CuAgAl2STe3 (P1)
functional: LDA
E_form: -0.41 eV/atom

CaCo2SiC (Cmcm)
functional: r²SCAN
bulk modulus: 150 GPa

SrMgAu2Ge2 (P-3m1)
functional: r²SCAN
shear modulus: 33.9 GPa
modulus of elasticity in tension: 87.9 GPa
Poisson ratio (ν): 0.30
mass density: 8.51 g/cm^3
bulk modulus B: 67.8 GPa
universal elastic anisotropy (A_U): 0.86

Zr2RuIn (P4/mmm)
functional: mBEEF
near-Fermi-level density of states (DOS, window half-width ≈ 0.2 eV): 0.758 states/eV per atom

silver disilicate (Ag6Si2O7) (P2/c), -1.5% uniaxial strain along [010]
functional: GGA-PBEsol
atomic volume: 13.0 Å^3/atom
experiment: unstrained Ag6Si2O7 (P2/c): volume 13.57 Å³/atom (diffraction)

SrFeAgP (P4/nmm)
functional: r²SCAN
partial DOS of Sr 4d states at E_F per eV and Sr atom: 0.35
partial DOS of Fe 3d states at E_F per eV and Fe atom: 0.53
partial DOS of Ag 4d states at E_F per eV and Ag atom: 0.021
partial DOS of P 3p states at E_F per eV and P atom: 0.082

Zr6Cr3Ir2Au (Cmmm)
functional: GGA-PBEsol
lowest q = 0 optical phonon frequency ν_opt (minus sign if imaginary): 67.23 cm^-1

Ba2Nb2O7 (Cmc2_1), W atom occupying a Nb lattice site (WNb), site 4a at 0 0.34 0.45
functional: DD-RSH-CAM
remark: further charges may be stable
(+1/0) defect level above the top of the valence band: 4.64 eV
donor ionization energy (+1/0): 0.81 eV
acceptor ionization energy (0/-1): 4.74 eV
(0/-1) defect level below the bottom of the conduction band: 0.70 eV

Sc14HfAl (Amm2)
functional: r²SCAN
total m_s (with SOC): 1.38 μB per formula unit

Hf4Co2In3Ga2 (P2/m)
functional: r²SCAN
partial DOS of Hf 5d states at E_F per eV and Hf atom: 0.43
partial DOS of Co 3d states at E_F per eV and Co atom: 0.29
partial DOS of In 5s states at E_F per eV and In atom: 0.018
partial DOS of In 5p states at E_F per eV and In atom: 0.18
partial DOS of Ga 4s states at E_F per eV and Ga atom: 0.016
partial DOS of Ga 4p states at E_F per eV and Ga atom: 0.19

rutile (titanium(IV) oxide), Ti vacancy defect (VTi)
functional: HSE
remark: sensitive to the host's soft mode; the host may rearrange around v_Ti(0)
μ_spin(q = 0): 2 Bohr magnetons

glassy Si0.49Al0.33Y0.18O1.544N0.134
functional: a learned potential
ρ: 3.080 g/cm^3
atomic number density ρ_0: 76.101 atoms/nm³
mean coordination number (CN) of cations: 4.547

Sr2TiO(PO4)2 (Cc), Ti-on-Sr antisite defect (TiSr), site 4a at 0 0.38 0.5
functional: r²SCAN with HSE06 band edges
remark: further charges may be stable
number of singly occupied orbitals in the +2 charge state: 0.00
number of singly occupied orbitals in the +1 charge state: 1
number of singly occupied orbitals in the 0 charge state: 2

LiSr2Si3 (Fddd), electrons
functional: r²SCAN + spin-orbit coupling
remark: The undoped crystal's own electrons and holes change the coefficient by 10 μV/K or more up to 10²⁰ per cm³ at 300 K, up to 10²⁰ at 600 K and up to 10²¹ at 900 K, and the second set's often at heavier doping and lower temperature too. Those values, of which some even have their sign reversed, hang on the gap, and on giving electrons and holes the same relaxation time. r2SCAN usually makes a gap too narrow. HSE06 gives these bands no gap
S (300 K, doping 1e+18 cm⁻³): 21 μV K⁻¹
S (300 K, doping 1e+19 cm⁻³): -1 μV K⁻¹
S (300 K, doping 1e+20 cm⁻³): -134 μV K⁻¹
S (300 K, doping 1e+21 cm⁻³): -68 μV K⁻¹

L12 Pt3Zn (Pm-3m)
functional: r²SCAN
unscreened plasma energy ħω_pl: 6.6 eV
Fermi velocity v_F (rms): 0.51 ×10⁶ m/s
density of states at the Fermi level for both spins: 0.94 per eV per atom
electron–phonon coupling constant λ: 0.55
transport electron-phonon coupling constant: 0.58
phonon energy ħω where cumulative λ_tr(ω) reaches λ_tr/2: 11 meV

Rh4GaGe3 (R3), on the lattice of Fe4GaGe3
functional: r²SCAN
near-Fermi-level density of states (DOS, window half-width ≈ 0.2 eV): 0.472 states/eV per atom